cristobalite-type BAsO<sub>4</sub> [I-4]
functional: DFT (PBEsol)
lowest optical phonon at the zone centre (negative if imaginary): 205.9 cm⁻¹
mean lattice thermal conductivity at 300 K: 37.15 W/(m K)
lattice thermal conductivity across the c axis at 300 K: 39.44 W/(m K)
lattice thermal conductivity along the c axis at 300 K: 32.58 W/(m K)
mean lattice thermal conductivity at 300 K with a single isotope of each element: 37.25 W/(m K)

NiSeO4 [Cmcm]
functional: r2SCAN+U
volume: 12 Å³/atom
lab value: volume = 11.58 Å³/atom (diffraction)

AuPtSc<sub>2</sub> [P4/mmm]
functional: DFT (r2SCAN)
volume: 19 Å³/atom

Sn2O3 [R-3]
functional: DFT (r2SCAN)
volume: 18 Å³/atom

AuCsO<sub>2</sub> [Cmcm]
functional: DFT (r2SCAN)
calculated least direct gap: 2.22 eV

ZnO [F-43m], [110] axis strained uniaxially by -2.4%
functional: DFT (PBEsol)
electron effective mass: 0.12 m_e
lab value: unstrained ZnO (wurtzite, P63mc): electron mass = 0.28 m_e (isotropic)

Pt<sub>3</sub>Zr<sub>2</sub>NaSb<sub>3</sub> [Imm2]
functional: r2SCAN+rVV10
magnetic moment: 0.0 μB/atom

NbLi<sub>2</sub>NaS<sub>4</sub> [I-42m]
functional: DFT (r2SCAN)
formation energy: -1.3 eV/atom

Sr4Fe2Al2O11 [Cmmm]
functional: r2SCAN+U
largest atomic moment: 3.10 μB
magnetisation: 0.00 T
lead of parallel spins over the best other order: -198 meV per magnetic atom

SnInAu<sub>2</sub> [P-6m2], lattice parameters set to Au<sub>2</sub>AgSn values
functional: DFT (r2SCAN)
resistivity from phonons at 300 K (in the basal plane): 9.441 μΩ cm
resistivity from phonons at 300 K (along c): 15.28 μΩ cm
electron-phonon coupling constant λ: 0.443
electrons' mean free path at 300 K: 11.75 nm

NiP<sub>2</sub> [Pnma]
functional: DFT (PBE)
density: 4.42 g/cm³
energy above competing phases: 60 meV/atom
cohesive energy: 4.25 eV/atom
states at Fermi level: 0.14 per eV per atom
lab value: NiP2 (C2/c): density = 4.576 g/cm³ (x-ray)

GaRhK<sub>2</sub>H<sub>6</sub> [Fm-3m]
functional: hybrid DFT (HSE06)
formation energy: -0.2 eV/atom

GaSbO<sub>4</sub> [I4<sub>1</sub>md]
functional: DD-r2SCANH with spin-orbit coupling
calculated band gap: 4.1 eV

Pd<sub>3</sub>Mn<sub>2</sub>Si<sub>2</sub> [Pbam]
functional: DFT (PBE)
largest spin moment on one atom: 3.670 μB

α-ThSi2-type CaSi<sub>2</sub>
functional: DFT (PBE)
bulk modulus: 60 GPa

Mn<sub>6</sub>Th<sub>4</sub>Ge<sub>4</sub>C<sub>3</sub> [C2/m]
functional: DFT (r2SCAN)
formation energy: -0.5 eV/atom